monoclinic ordered Mo0.5W0.5TiSiGe3 (#5); rev-vdW-DF2; mean atomic volume: 15.3 Å^3/atom
P63/mmc Zn(0001) on P21/c La2SiO5(010); r2SCAN+rVV10; shortest interatomic distance across the interface: 2.03 Å; interface dipole: 1.29 eV
tetragonal La2Ir3CuP4 (#115); DFT-r2SCAN; mean atomic volume: 17.1 Å^3/atom
spinel ZnCo2O4; DFT-HSE06; calculated smallest valence-to-conduction band separation at the same k-point: 4.04 eV [experiment: ZnCo2O4 (Fd-3m): band gap 1.3 eV (film, x-ray photoemission and absorption with optical spectroscopy)]
hexagonal NbP (#187); DFT-r2SCAN; crystal density: 6.42 g/cm^3; energy relative to competing phases: 11 meV per atom; cohesive energy per atom: 6.01 eV per atom; DOS at E_F: 0.19 per eV per atom [experiment: NbP (tetragonal, I41md): density 6.5 g/cm³ (298 K)]
chalcopyrite BeSnAs2, tin-site vacancy; r2SCAN with HSE06 band edges; number of singly occupied orbitals in the -3 charge state: 1
TiVCo2 (P4/mmm); DFT-r2SCAN; unscreened plasma frequency: 3.62 eV; Fermi velocity v_F (rms): 3.40 ×10⁵ m/s; ρ_0 × λ: 13.9 ×10⁻¹⁶ Ω m²; minimum plasma frequency: 3.55 eV; maximum plasma energy ħω_p: 3.77 eV; ρλ product along the best axis: 12.5 ×10⁻¹⁶ Ω m²
Cu2AlBSe4 (I-4); DFT-r2SCAN; position of the strongest infrared absorption band: 534 1/cm; maximum IR mode intensity: 735 km/mol; total IR intensity: 2027 km/mol; max. polar LO freq.: 550 1/cm
rhombohedral Ba6PdPtAu2 (#146); DFT-r2SCAN; unscreened plasma frequency: 1.63 eV; Fermi velocity v_F (rms): 3.07 ×10⁵ m/s; ρ_0 × λ: 60.9 ×10⁻¹⁶ Ω m²; minimum plasma frequency: 1.54 eV; maximum plasma energy ħω_p: 1.80 eV; ρλ product along the best axis: 52.8 ×10⁻¹⁶ Ω m²
rhombohedral ordered Sc0.5In0.5N (#160), under uniaxial strain of +1.5% in the [0001] direction; r2SCANh; calculated band gap: 2.16 eV
C17H17NO4Zn (C2); r2SCAN+rVV10; center-to-center distance between adjacent layers in the bulk: 16.38 Å; minimum interlayer atom–atom distance: 2.25 Å
zircon-type HoVO4; DFT (LDA); elastic constant C33: 355 GPa; elastic constant C44: 48.9 GPa; elastic constant C66: 18.3 GPa [experiment: C33 310.5 GPa, C44 48.5 GPa, C66 16.1 GPa]
ZnMnSi2O6 (C2/c), at 600 K; r2SCAN+U; wavenumber below which modes carry 50% of the heat in a polycrystal with 100 nm grains: 87 1/cm; wavenumber below which modes carry 90% of the heat in a polycrystal with 100 nm grains: 681 1/cm
Fe5CoPt4 (Pmmm); DFT-r2SCAN; calculated SOC-corrected band gap: 0.00 eV
tetragonal AgGaSn2 (#123); DFT-r2SCAN; average volume of silver atoms by Bader partitioning: 20.2 Å3; average volume of gallium atoms by Bader partitioning: 20.3 Å3; average volume of tin atoms by Bader partitioning: 24.4 Å3
tetragonal SrNi2Si2N (#139); DFT-HSE06; density of electronic states g(E) within roughly 0.4 eV on either side of the Fermi level: 0.253 states/eV per atom